DFT results

formula; space group; system; method; remark; theoretical energy gap [eV]; measured
K3Cu2MgCl9; P-3m1; -; r2SCAN meta-GGA; -; 0.21; -
Tl4Cs9O3; I23; -; HSE06 hybrid DFT; -; 0.00; -
Al2GaN3; I4/mmm; +1.6% biaxial strain in the (001) plane; Hartree-Fock; -; 11.81; Al2GaN3 (alloy, P63mc): band gap 4.87 eV (film, optical transmittance and reflectance)
ThTb3C2; R-3m; -; r²SCAN+rVV10; 4f levels left out; 0.00; -
ZnBa2F6; P2_1/c; -; HSE06 hybrid DFT; -; 7.79; -
rhodium monoboride; Immm; -; r²SCAN+SOC; -; 0.00; -
C17H19NO2S; Cc; -; HSE06 hybrid DFT; -; 3.82; -
(NH4)2Mg3(HPO4)4·8H2O; P-1; -; HSE06 hybrid DFT; -; 7.13; -
C13H17NO4; P-1; -; HSE06 hybrid DFT; -; 5.33; -
Al3P2Sb; P3m1; -1.6% uniaxial strain along [11-20]; HSE06 hybrid DFT; -; 0.64; -
ZnSr2As2; Ibam; -; HSE06 hybrid DFT; -; 1.13; -
alpha-germanium(II) sulfide; -; -; OFR2; -; 1.20; band gap 1.65 eV (orthorhombic, direct)
mullite-type Ga4Bi2O9; -; -; evGW0; -; 5.13; band gap 2.75 eV (powder)
GaCuGe2P4; I-4; -; HSE06 hybrid DFT; -; 1.39; -
NbKO2; R3m; -; M06-SX; -; 2.22; -
Tl2Al3P3S3; Pm; -; HSE06 hybrid DFT; -; 2.00; -
spinel magnesium orthogermanate; -; -1.5% uniaxial strain along [001]; HISS; -; 6.66; Mg2GeO4 (spinel, Fd-3m): optical gap 5.1 eV (film, spectroscopic ellipsometry)
Ti17O24N6; C2; -; HSE06 hybrid DFT; -; 1.11; -
TiV2O5; Cmcm; -; HSE06 hybrid DFT; -; 1.72; -
Au2NiPd3; P4/mmm; on the lattice of Pd3NiCu2; r2SCAN meta-GGA; -; 0.00; -
MoMg3N4; P-1; -; HSE06 hybrid DFT; -; 2.66; -
H6OF4; P-1; -; r²SCAN+rVV10; -; 8.20; -
CuNi2Ru3; P4mm; -2.25% biaxial strain in the (001) plane, other dimensions held; DFT-LDA; -; 0.00; -
BaIrO2; Cmcm; -1% biaxial strain in the (010) plane; HSE12s; -; 0.00; -